Simulation summary

At the SCAN level, hexagonal InSc₃ shows an atomic volume of 23 A^3/atom. In experiments on it, the volume is 23.13 Å³/atom (diffraction).
According to Boltzmann equation in r2SCAN+U, Mg2Mo3O8 (P63mc) has a κ_C/(κ_P + κ_C) at T = 300 K (r2SCAN+U phonon BTE) of 1.90 %, a κ_lat anisotropy ratio (max/min) at 300 K from BTE calculations using r2SCAN with a Hubbard U correction of 1.87, a r2SCAN+U BTE phonon thermal conductivity κ_ph in the direction of poorest heat conduction at 300 K of 12.07 W/m·K, a mean relative phonon linewidth at 300 K (BTE, r2SCAN+U) of 0.80 % and a r2SCAN+U direction-averaged lattice thermal conductivity κ_L at 300 K of 19.1 W/m·K.